Calculated properties

With DFT-PBEsol, we obtain for rocksalt LiI a mean linear thermal expansion coefficient at 300 K of 45.53 10⁻⁶/K, a mean Grüneisen parameter at 300 K of 2.011, a heat capacity at constant pressure at 300 K of 51.74 J/(mol K) and an entropy at 298.15 K of 82.70 J/(mol K). When it is measured, the linear thermal expansion coefficient is 58 10⁻⁶/K (273 K), the Grüneisen parameter is 2.19 (NaCl structure, from thermal data), the heat capacity is 51 J/(mol K) (298.15 K, evaluated compilation) and the standard entropy is 85.7 J/(mol K) (298 K). With DFT-PBEsol, we obtain for rock-salt CaSe [Fm-3m] (at 4 GPa) a mean linear thermal expansion coefficient at 300 K of 10.92 10⁻⁶/K, a mean Grüneisen parameter at 300 K of 1.354, a heat capacity at constant pressure at 300 K of 47.64 J/(mol K) and an entropy at 298.15 K of 65.32 J/(mol K). In experiments on CaSe (B1, Fm-3m) at ambient pressure, the heat capacity is 48.1 J/(mol K) (298.15 K) and the standard entropy is 69.9 J/(mol K) (298 K). With DFT-PBEsol, we obtain for rocksalt ScAs [#225] a mean linear thermal expansion coefficient at 300 K of 10.67 10⁻⁶/K, a mean Grüneisen parameter at 300 K of 1.531, a heat capacity at constant pressure at 300 K of 47.26 J/(mol K) and an entropy at 298.15 K of 58.54 J/(mol K). Calculations on rocksalt TiC [#225] with PET-OMAD-S (machine-learned potential) yield a mean linear thermal expansion coefficient at 300 K of 4.167 10⁻⁶/K, a mean Grüneisen parameter at 300 K of 1.184, a heat capacity at constant pressure at 300 K of 35.00 J/(mol K) and an entropy at 298.15 K of 25.94 J/(mol K). Experiment gives it a linear thermal expansion coefficient of 7.6 10⁻⁶/K (298 to 1123 K), a heat capacity of 33.8 J/(mol K) (NaCl type) and a standard entropy of 24.2 J/(mol K) (298.15 K).